First-principles data

| formula | space group | case | expt. | method | remark | result |
|---|---|---|---|---|---|---|
| BiSbSe2Te | R3m | free-standing 2D crystal, 2-layer-thick film | - | PBE+D3(BJ) | - | cleaving energy 0.43 J m⁻² |
| zirconium triiodide | P63/mcm | - | volume = 37.78 Å³/atom (diffraction) | r2SCAN+rVV10 | - | atomic volume 37.8 A^3/atom |
| CuIrW2 | Pmm2 | - | - | PBE | - | density of states N(E) averaged over approximately E_F ± 0.2 eV 0.661 states/eV per atom; mean Fermi velocity ⟨v_F⟩ 3.944 10⁵ m/s |
| B3Be4CoNi2 | Cmc21 | - | - | PBE | - | shear modulus 122 GPa; elastic modulus (E) 303 GPa |
| Ba2S3 | Ibam | - | - | HSE06 | - | calculated lowest direct bandgap 3.03 eV |
| Br2FGaMgO | P-1 | - | - | r2SCAN+rVV10 | - | volumetric mass density 4.28 g/cm3; atomization energy per atom 3.92 eV/atom |
| 4H(b)-tantalum diselenide | - | free-standing 2D crystal, 1L | - | PBE+D3(BJ) | doubtful | cleaving energy 0.70 J m⁻² |
| Ge2LaMn2 | I4/mmm | - | - | r2SCAN | - | atomic volume 19.7 A^3/atom |
| NaB2P2 | P-3m1 | - | - | r2SCAN, for the best-conducting or the mean polarisation | - | threshold energy for interband transitions to give ε″ = 1 (most conductive or averaged polarisation) 1.25 eV; energy of the lowest-lying plasmon mode for the most conducting or the mean polarization 1.08 eV |
| BaCd2Li3P3 | P63/mmc | - | - | HSE06 | - | calculated energy band gap 1.37 eV |
| L11 PtCu | R-3m | - | - | SevenNet-0 (machine-learned potential) | - | lowest zone-centre optic mode frequency (negative when imaginary) 104.6 cm-1 |
| TiCl4 | P2/c | on the lattice of HfCl4 | - | rev-vdW-DF2 | - | directionally averaged hole effective mass (harmonic mean) 2.644 m_e |
| magnesium-doped CuScO2 with a dopant concentration of 10^19.6 cm⁻³, annealed at 450 °C after growth at 580 °C, an anion share of 1, a copper share of 1 and a hydrogen partial pressure of 10^−1 bar | - | - | - | HSE06 defect energies in mass-action equilibrium | hydrogen from H2 or its compound with the anion, whichever gives it the lower chemical potential | log₁₀ of the valence-band hole concentration in cm⁻³ 18.59; chemical-potential supersaturation 0.260 eV |
| cupric chloride | Pca21 | - | CuCl2 (C2/m): volume = 21.92 Å³/atom (diffraction) | r2SCAN+rVV10 | - | atomic volume 20.5 A^3/atom |
| AlLi3Rb2S4 | C222 | - | - | PBE | - | atomic volume 22.7 A^3/atom |
| lutetium | P63/mmc | P = 4 GPa | - | PBEsol | - | volume change -6.783 % |
| ordered ThSb0.5P0.5 | R-3m | - | - | r2SCAN | - | enthalpy of formation -1.43 eV/atom |
| cubic K2SiF6 | Fm-3m | - | - | r2SCAN | - | ion-clamped dielectric constant 1.89 |
| MoSnTa2 | P42/mmc | - | - | r2SCAN | - | atomic volume 17.8 A^3/atom |
| α-Al2BaGe2 | - | - | - | r2SCAN | - | magnetic moment 0.00 μ_B/atom |
| Fe3PtN | Pm-3m | - | - | r2SCAN | - | atomic volume 11.4 A^3/atom |
| cadmium telluride | Cmc21 | - | CdTe (F-43m): Debye temperature = 160.8 K (from elastic constants, limit T to 0 K); CdTe (zincblende, F-43m): transverse speed of sound = 1.7 km/s (300 K) | PBEsol | - | polycrystalline transverse sound velocity 1.528 km s⁻¹; Debye temperature from elastic constants 157.5 K |
| BGaP2 | P-4m2 | - | - | LDA | doubtful: it includes the strain energy of another functional's geometry | mixing enthalpy with respect to F-43m BP and F-43m GaP 218.7 meV atom⁻¹ |
| CHfZr | R3m | same cell size and shape as HfTiC | - | PBEsol | - | density of states N(E) averaged over approximately E_F ± 0.2 eV 0.361 states/eV per atom; mean Fermi velocity ⟨v_F⟩ 4.832 10⁵ m/s; intraband plasma frequency ω_p (isotropic average) 4.180 eV; in-plane Drude plasma frequency 4.377 eV; Drude plasma energy ħω_p along the c axis 3.757 eV; orientation-averaged ρλ product 14.76 10⁻¹⁶ Ω m² |
| half-Heusler HfNiSi | - | - | - | PBE | - | conduction-band effective mass 0.64 m_e |
| OsTa2 | P4/nmm | - | - | r2SCAN | - | magnetic moment 0.00 μ_B/atom |
| BaTh2C6 | C2/m | - | - | vdW-DF3-opt2 | - | atomic volume 17.0 A^3/atom |
| AlB2-type niobium diboride | P6/mmm | - | - | PBEsol | doubtful | density of states N(E) averaged over approximately E_F ± 0.4 eV 0.321 states/eV per atom |
| rhombohedral boron nitride | - | free-standing 2D crystal, 2-layer-thick film | - | LDA | - | cleaving energy 0.34 J m⁻² |
| Mn3HgB | Pm-3m | - | - | r2SCAN | - | volumetric mass density 8.90 g/cm3; signed distance to the hull of all other phases (positive above) 128 meV atom⁻¹; atomization energy per atom 3.33 eV/atom; density of states at the Fermi level 0.31 per eV per atom |
| MoReS4 | Pm | free-standing 2D crystal, 2-layer-thick film | - | PBE+D3(BJ) | - | cleaving energy 0.59 J m⁻² |
| D022 niobium trialuminide | - | - | - | PET-OMAD-S (machine-learned potential) | - | atomic volume 15.7 A^3/atom |